[vdW-DF3-opt1] In₃Ir (#62), (110) face, 13.9 Å thick film (remark: doubtful: it includes the strain energy of another functional's geometry): surface energy γ = 0.99 J m-2
[r²SCAN] half-Heusler CoHfSb (#216): enthalpy of formation = -0.69 eV atom⁻¹
[r²SCAN] MgTe (#87): volume = 31.5 Å³/atom [experiment: MgTe (P63mc): volume 32.42 Å³/atom (diffraction)]
[r2SCAN shifted to the HSE06 gap] Sr(BrO3)2 (Cc): static refractive index n(0) = 1.78, optical dielectric constant = 3.16, refractive index at 589 nm = 1.81, optical birefringence (λ → ∞) = 0.089, optical birefringence at 589 nm = 0.095, Abbe's number = 40
[r2SCAN+rVV10 shifted to the HSE06 gap] Ba₃K₂Br₈ (#65): static refractive index n(0) = 1.74, optical dielectric constant = 3.03, refractive index at 589 nm = 1.77, optical birefringence (λ → ∞) = 0.013, optical birefringence at 589 nm = 0.015, Abbe's number = 34
[GGA-PBEsol] GaAl₃W₄Zr₄ (#38), constrained to the Zr₄Nb₄Al₃Ga lattice: lowest optical phonon frequency at Γ (imaginary shown as negative) = -31.31 cm^-1
[r²SCAN] TaNiSn (F-43m): enthalpy of formation = -0.09 eV atom⁻¹
[r2SCAN+U+rVV10] VMn₃Cl₈ (#166): volume = 22.5 Å³/atom
[r2SCAN + spin-orbit coupling] Pt₅VGe (#123): mL(V) with spins along the c direction = 0.070 Bohr magnetons, m_orb(V) for M ∥ a = 0.081 Bohr magnetons
[r²SCAN] Lu₅Ge₃ (#193): compression modulus = 84 GPa
[strained cells' levels (r2SCAN, without spin-orbit coupling)] SiTe₂ (#15): valence-band deformation potential = 1.9 eV
[r2SCAN+U+rVV10] Fe₂SbCl₈ (#12): Bader partial charge averaged over Fe sites = 1.42 e, Bader partial charge averaged over Sb sites = 1.76 e, Bader partial charge averaged over Cl sites = -0.58 e
[HSE] Y₂La₄Ge₃Se₃ (#8) (remark: doubtful: it includes the strain energy of another functional's geometry): enthalpy of formation = -1.61 eV atom⁻¹
[r²SCAN] tetragonal Nb₅Ge₃: Nb RMS displacement per axis at 0 K = 0.034 angstrom, Ge RMS displacement per axis at 0 K = 0.037 angstrom
[GGA-PBEsol] InPd₂RuMg₃Ge₂ (#38): volume = 16.6 Å³/atom
[r²SCAN] delta-TiN, dilute N-site F: solution energy E_sol at solute saturation = 1.14 eV, volume change = 4.7 Å³ per solute atom
[r2SCAN + spin-orbit coupling] VMnTlF₆ (#5): μ_orb of V (spins ∥ b) = -0.040 Bohr magnetons
[r2SCAN+D3(BJ)-ATM] YLi₂RbCl₆ (#148), pressure: 6 GPa: ε(0) = 6.8
[r2SCAN+rVV10] Y₆Sb₂TeSe₃ (#12): Bader partial charge averaged over Y sites = 1.69 e, Bader partial charge averaged over Sb sites = -1.84 e, Bader partial charge averaged over Te sites = -1.47 e, Bader partial charge averaged over Se sites = -1.67 e
[r²SCAN] Be₂ZnTe₃ (#9): average sound velocity vm = 2.86 km/s, longitudinal sound velocity along the fastest direction = 4.69 km/s, lowest elastic wave velocity along any direction = 2.18 km/s, polycrystalline acoustic impedance = 23.3 MRayl, κ_min (Cahill, 300 K) = 0.60 W/mK
[r²SCAN] CrMo₂Ge (#131): electronic DOS at the Fermi energy = 0.52 per eV per atom
[r²SCAN] Os₃Pu₂Si (#166): imaginary dielectric function ε2 (interband only) at 0.5 eV = 107, imaginary dielectric function ε2 (interband only) at 0.75 eV = 65, imaginary dielectric function ε2 (interband only) at 1 eV = 50, imaginary dielectric function ε2 (interband only) at 1.25 eV = 50, imaginary dielectric function ε2 (interband only) at 1.5 eV = 41, imaginary dielectric function ε2 (interband only) at 2 eV = 28
[r²SCAN] ScYAs₂ (#166): lightness (L*) = 69, a* = 0.00, CIE 1976 b* coordinate = 1, CIELAB chroma C* = 1
[GGA-PBEsol] hexagonal MnSb: Drude plasma energy ħω_p in the majority-spin channel = 4.3 eV, density of states at the Fermi energy in the majority spin channel = 0.30 per eV per atom, electron-phonon coupling strength in the majority-spin channel = 0.48, transport EPC parameter in the majority spin channel = 0.47, minority-spin plasma energy = 2.0 eV, N(EF) for minority spin = 0.49 per eV per atom
[r²SCAN] Cs₂C₂O₄ (#14), hole self-trapping: self-trapping energy = 1.31 eV, level position above the VBM = 3.02 eV, lattice distortion energy = 1.71 eV, hopping energy barrier E_hop = 0.53 eV
[r²SCAN] Al₄Zn₃CuY₂ (#115): 3p orbital population per Al atom (occupied states) = 2.8, normalized first moment of the occupied Al 3p projected density of states about EF = -3.02 eV
[HSE] NbCrCa₂O₆ (#87): optical dielectric constant = 4.68, n = 2.16, birefringence δ = 0.026, reflectance R (hν < Eg) = 0.135, electronic contribution to the polarizability = 15.2 Å³ per formula unit
[r²SCAN] OsNa₃O₄ (#13): ΔE_hull = 0.0 meV/atom, cohesive energy of the solid = 4.44 eV atom⁻¹, theoretical density = 5.73 g/cc, energy of formation including the spin-orbit interaction = -1.601 eV atom⁻¹
[r2SCAN+rVV10 with HSE06 band edges] PrOBr (#129), O-site Cl (remark: further charges may be stable): N_unpaired (q = +1) = 0.00, N_unpaired (q = 0) = 1
[r²SCAN] RuScLaGe₂ (#119): mean interband ε″ (800–2500 nm) = 20
[r2SCAN+D3(BJ)] Sb2STe2 (Pm), sheet, 1 layer: cleavage energy = 0.31 J m-2
[r2SCAN+rVV10] ZnBr2 (I41/acd), at 300 K: κph = 0.51 W/mK, lattice thermal conductivity κ_pure of isotopically pure material = 0.51 W/mK, phonon thermal conductivity κph in grains of size 100 nm = 0.45 W/mK, phonon thermal diffusivity Dph = 0.37 mm²/s, heat capacity at constant volume (Cv) = 1.39 MJ/(m³ K), heat-capacity-weighted relative anharmonic linewidth (% of phonon frequency) = 2.5